Calculated properties

r2SCAN predicts that Zn4MgSr (space group F-43m, cubic) has a computed bandgap of 0.00 eV.

In experiments on unstrained MoP (P-6m2), the band gap is 0 eV (a metal, no gap). PBEsol gives MoP (space group P-6m2, hexagonal) (under biaxial strain of -1% in the (11-20) plane) a computed bandgap of 0.00 eV.